- SrCrF4 (I4/mcm, 24 atoms per cell, diffraction): cell volume (experimental) 351.4 Å³, or 14.64 Å³ per atom
- BaTe (NaCl type, Fm-3m, Z = 4, 298 K): cell volume (experimental) 343.2 Å³, or 42.90 Å³ per atom
- CsGdHgSe3 (Cmcm, Z = 4, 153 K, diffraction): cell volume (experimental) 754.6 Å³, or 31.44 Å³ per atom
- Tm3Ga5O12 (garnet, Ia-3d, Z = 8): cell volume (experimental) 1829 Å³, or 11.43 Å³ per atom
- Hf9BMo4 (P63/mmc, 28 atoms per cell, diffraction): cell volume (experimental) 539.6 Å³, or 19.27 Å³ per atom
- CsCuCl3 (P6122, 30 atoms per cell, diffraction): cell volume (experimental) 808.1 Å³, or 26.94 Å³ per atom
- Cs3Tl2Cl9 (hexagonal, Cs3Tl2Cl9 type, R-3c, hexagonal axes, 84 atoms per cell): cell volume (experimental) 2600 Å³, or 30.96 Å³ per atom
- ZrBr (R-3m, hexagonal axes, 12 atoms per cell, diffraction): cell volume (experimental) 298.3 Å³, or 24.86 Å³ per atom
- BaTiGe3O9 (benitoite type, P-6c2, 28 atoms per cell, 1433 K): cell volume (experimental) 402.1 Å³, or 14.36 Å³ per atom
- MgTePb2O6 (Fm-3m, Z = 4, diffraction): cell volume (experimental) 508.9 Å³, or 12.72 Å³ per atom
- CuH4C3SN3 (P21/c, 48 atoms per cell, 296 K, diffraction): cell volume (experimental) 498.2 Å³, or 10.38 Å³ per atom
- SrAu2Si2 (I4/mmm, Z = 2, single crystal, single-crystal X-ray diffraction): cell volume (experimental) 193.6 Å³, or 19.36 Å³ per atom
- YMg (Pm-3m, 2 atoms per cell, diffraction): cell volume (experimental) 54.4 Å³, or 27.20 Å³ per atom
- MgCr2O4 (Fd-3m, 56 atoms per cell, 293 K, diffraction): cell volume (experimental) 577.8 Å³, or 10.32 Å³ per atom
- SmInAu (P-62m, Z = 3, diffraction): cell volume (experimental) 208.5 Å³, or 23.16 Å³ per atom
- LiMnO2 (Pmmn, 8 atoms per cell, 12 K, neutron powder diffraction): cell volume (experimental) 73.37 Å³, or 9.17 Å³ per atom
- Cs2CuBr4 (Pnma, 28 atoms per cell, diffraction): cell volume (experimental) 1050 Å³, or 37.52 Å³ per atom
- TiFe2 (MgZn2 type (C14), P63/mmc, Z = 4, X-ray diffraction): cell volume (experimental) 153.7 Å³, or 12.81 Å³ per atom
- BH3 (P21/c, Z = 4, diffraction): cell volume (experimental) 158.7 Å³, or 9.92 Å³ per atom
- UBi2 (Fe2As type, P4/nmm, Z = 2, x-ray diffraction): cell volume (experimental) 176.6 Å³, or 29.44 Å³ per atom
- Fe5SiB2 (tetragonal Cr5B3-type, I4/mcm, 32 atoms per cell, X-ray powder diffraction): cell volume (experimental) 319.4 Å³, or 9.98 Å³ per atom
- BaSi2 (P-3m1, Z = 1, polycrystal, powder XRD): cell volume (experimental) 76.52 Å³, or 25.51 Å³ per atom
- Ba2Hg (Ba2Cd type, I4/mmm, Z = 2): cell volume (experimental) 268 Å³, or 44.66 Å³ per atom
- LaAuSb2 (tetragonal ZrCuSi2 type, P4/nmm, 8 atoms per cell, powder XRD): cell volume (experimental) 205.9 Å³, or 25.74 Å³ per atom
- InBF4 (Pnma, 24 atoms per cell, diffraction): cell volume (experimental) 386.1 Å³, or 16.09 Å³ per atom
- KNaMoO2F4 (alloy, P4/nmm, Z = 2, 100 K, single-crystal X-ray diffraction): cell volume (experimental) 290.5 Å³, or 16.14 Å³ per atom
- SrBiO3 (P21/c, Z = 4, diffraction): cell volume (experimental) 307.6 Å³, or 15.38 Å³ per atom
- ZnFe2O4 (Fd-3m, 56 atoms per cell, powder X-ray diffraction): cell volume (experimental) 601.6 Å³, or 10.74 Å³ per atom
- Cs3Rh2Br9 (P63/mmc, Z = 2, 295 K, synchrotron powder X-ray diffraction): cell volume (experimental) 898.8 Å³, or 32.10 Å³ per atom
- GdTlPd (P-62m, Z = 3, diffraction): cell volume (experimental) 198.8 Å³, or 22.09 Å³ per atom
- BeS (sphalerite, F-43m, 8 atoms per cell, powder): cell volume (experimental) 114.8 Å³, or 14.35 Å³ per atom
- PrVO4 (I41/amd, 24 atoms per cell, powder XRD): cell volume (experimental) 351.4 Å³, or 14.64 Å³ per atom